Computed values

rock-salt SrTe [Fm-3m] by PBE0@PBE => calculated minimum direct energy gap 3.940 eV; vs measured: smallest direct gap = 3.6 eV (optical spectroscopy)